Computed values

Q: What does r2SCAN+DMFT at 600 K with a fixed double counting give for NiPd5Se (space group P4/mmm) (double counting: fixed, bands: r2scan, kelvin: 600)?
A: The percentage of magnetic-ion-derived states at the poorer edge of the DMFT gap Eg, reported as 0 if Eg is zero or set by a wide band is 0.00 %.

Task: estimate the r2SCAN+U result for SrCu3Mn4O12 (space group Im-3).
Answer: modulus of rigidity 131 GPa and Young's modulus of elasticity 328 GPa

Q: What does r2SCAN+rVV10 give for Na6WNiAs4 (space group I222)?
A: The modulus of rigidity is 19 GPa and the Young's modulus of elasticity is 48 GPa.

Q: What does DFT-r2SCAN give for VRh3 (space group Pm-3m)?
A: The scattering efficiency of the most intense Raman band is 0 ×10⁻⁹ per cm per sr and the Raman scattering efficiency integrated over the whole spectrum is 0 ×10⁻⁹ per cm per sr.

Task: estimate the DFT-r2SCAN result for Sr3LuRhO6 (space group R-3c).
Answer: hole eff. mass (ab plane) 4.2 m0 and hole effective mass along [001] 1.2 m0

Task: estimate the DFT-r2SCAN result for SrAg2Sn2 (space group I4/mmm).
Answer: interband ε2 at 3 eV 11 and interband ε2 at 5 eV 5.5

Q: What does DFT-HSE06 give for a neutral yttrium vacancy (V_Y) (next to 2 P and 3 S) in Y8P3S4 (space group C2/m) (30-atom simulation cell, with respect to the elemental phases) (remark: doubtful: it includes the strain energy of another functional's geometry)?
A: The formation enthalpy is 2.8 eV.

Task: estimate the r2SCAN+rVV10 with HSE06 band edges result for I4/mmm Sr2ZnN2(001) on P6322 BaAl2O4(0001).
Answer: valence-band offset (Sr2ZnN2 minus BaAl2O4) 3.16 eV and conduction-band offset (Sr2ZnN2 minus BaAl2O4) -0.86 eV

Task: estimate the r2SCAN+U shifted to the HSE06 gap result for La2MnFeO6 (space group C2/m).
Answer: calculated energy difference ΔE (absorption onset minus band gap) 0.43 eV, photon energy hν at the 10 per micron onset of direct absorption 3.08 eV, coefficient of direct absorption for 589 nm light 0.00 per μm and ideal solar cell efficiency η (thickness L = 0.5 μm, direct absorption) 7.8 %

Q: What does DFT-r2SCAN give for Ni4Ge5Te3 (space group P-1)?
A: The modulus of rigidity is 37 GPa and the Young's modulus of elasticity is 99 GPa.

Task: estimate the r2SCAN+rVV10 result for Bi2MgSe4 (space group Fd-3m).
Answer: E_hull 56 meV per atom, energy of cohesion 3.21 eV per atom, D_calc 6.14 g/cm³ and energy of formation including the spin-orbit interaction -0.590 eV per atom

Q: What does DFT-r2SCAN give for Ti2Ag (space group I4/mmm) (+1% uniaxial deformation along [100])?
A: The softest optical mode frequency at q = 0 (negative if unstable) is 131.1 cm⁻¹.

Task: estimate the DFT-r2SCAN result for Dy2Pd2Pb (space group P4/mbm).
Answer: bulk modulus K 92 GPa

Task: estimate the HISS result for LaGa2 (space group P6/mmm) (+2% uniaxial deformation along [1-100]) (remark: without LO-TO splitting).
Answer: ω_max(Γ) 252 cm⁻¹

Task: estimate the DFT-r2SCAN result for Tl2Cr2SnS6 (space group P-31m).
Answer: band center ε_5s − E_VBM of occupied Sn states -8.09 eV, Sn 5p orbital occupancy per atom 2.0, S 3p orbital occupancy per atom 4.7 and band center ε_3p − E_VBM of occupied S states -2.64 eV

Q: What does BEEF-vdW give for sulvanite Cu3VS4 (space group P-43m)?
A: The ΔHf is -0.6 eV per atom.

Q: What does DFT-HSE06 give for hole-type charge carriers in NaSmSe2 (space group R-3m)?
A: The thermopower at 600 K for a doping level of 1e+18 cm⁻³ is 698 uV/K, the thermopower at 600 K for a doping level of 1e+19 cm⁻³ is 500 uV/K, the thermopower at 600 K for a doping level of 1e+20 cm⁻³ is 304 uV/K and the thermopower at 600 K for a doping level of 1e+21 cm⁻³ is 124 uV/K.

Q: What does r2SCAN+rVV10 give for germanium-silicon-arsenic-selenium glass (16 at.% Ge, 7 at.% Si, 9 at.% As and 68 at.% Se) (remark: a learned potential made the glass)?
A: The average Z*(As) is 1.44 e, the average Z*(Ge) is 2.34 e, the average Z*(Se) is -0.98 e and the average Z*(Si) is 2.34 e.

Q: What does DFT-HSE06 give for Ni2Ga2Al (space group P-3m1)?
A: The calculated energy gap is 0.0 eV.

Task: estimate the DFT (LDA) result for Ga5H9 (space group I4mm) (P = 2 GPa).
Answer: absorption edge at α = 10 μm⁻¹ 1.722 eV, reflectivity R(λ = 589 nm) 35.28 %, refractive index at a wavelength of 589 nm 3.522, absorption index k at 589 nm 1.148, refractive index at a wavelength of 193 nm 1.532 and absorption index k at 193 nm 1.856

Task: estimate the DFT-r2SCAN result for MgNb2O6 (space group Pbcn).
Answer: ΔHf -3.0 eV per atom
In the lab, MgNb2O6 (Pbcn) shows a formation enthalpy of -2576 kJ/mol (powder, DSC heat of reaction of MgO with Nb2O5).

Task: estimate the HSE12s result for the (100) surface of MoB (space group I41/amd) (6.2 Å film) (remark: doubtful: it includes the strain energy of another functional's geometry).
Answer: surface formation energy 4.1 J m-2

Task: estimate the DFT-r2SCAN result for Mg3AuAl3Ge2 (space group P-62m).
Answer: average Mg Bader charge 1.61 e, average Au Bader charge -3.94 e, average Al Bader charge 1.55 e and average Ge Bader charge -2.77 e

Q: What does MS1 give for Cd4SnS5 (space group I4/mmm)?
A: The ΔHf is -0.5 eV per atom.